Crystal  Symmetry  Case  measured  Method  Remark  Volume per atom [Å³/atom]
magnesium nickel gallium hydride (Mg3Ni5Ga2H3)  #47  -  -  DFT (r2SCAN)  -  10.6
alpha-LiMgN  #216  -  -  DFT (LDA)  -  9.8
Hg2NiWO6  P312  -  -  r2SCAN+U  -  14.4
Ni2SiAs  P21/m  -  -  DFT-PBE  -  13.4
ordered Ta0.5Nb0.5P  #44  Imm2 ordered phase, 33% dissimilar pairs  -  DFT (r2SCAN)  -  15.8
potassium silver phosphide (K2AgP)  #63  -  volume 28.14 Å³/atom (diffraction)  HSEsol  -  27.5
Tm3O4Br  #63  -  -  DFT-PBE  -  16.7
wurtzite BP  #186  +2% (0001) biaxial strain  unstrained BP (F-43m): volume 11.77 Å³/atom (diffraction)  DFT-PBEsol  -  12.0
silver mercury bromide (AgHg2Br5)  #8  -  -  r2SCAN+rVV10  -  30.1
potassium tin arsenide (KSnAs)  #160  -  KSnAs (P63mc): volume 31.21 Å³/atom (diffraction)  HSEsol  -  30.8
TlPO3  #14  -  -  DFT (r2SCAN)  -  16.4
C  #227  +1.6% (001) biaxial strain  unstrained C (Fd-3m): volume 5.67 Å³/atom (293 K, diffraction)  DFT (r2SCAN)  -  5.8
Ca(SCN)Cl  Pnma  -  -  r2SCAN+rVV10  -  18.7
3R-CuRhO2  -  -  volume 11.71 Å³/atom (diffraction)  DFT-PBEsol  -  11.5
AlB2-type MoB2  -  external pressure of 5 GPa  MoB2 (P6/mmm) at ambient pressure: volume 8.14 Å³/atom (diffraction)  DFT-PBE  -  8.6
intermetallic FeCoPt2  #225  -  -  MACE-MPA-0 (machine-learned potential)  not the ground state  14.1
rubidium sodium iron oxide (RbNaFe2O4)  #7  -  -  DFT-PBE  -  16.6
CSi3  #115  -  -  DFT-PBE  -  14.9
SrIrGe3  I4mm  -  -  DFT (r2SCAN)  -  20.3
Fe2CrO4F2  #136  -  -  r2SCAN+rVV10  -  10.1
Ga3NP2  #119  +1.5% (001) biaxial strain  -  PET-OMat-S (machine-learned potential)  -  17.8
CuHgSbSe3  #36  -  -  r2SCAN+rVV10  -  25.6
O1-LiTiS2  -  -  volume 16.03 Å³/atom (diffraction)  DFT-PBE  -  16.0
B2 RhAl  -  -  -  DFT-PBEsol  -  13.1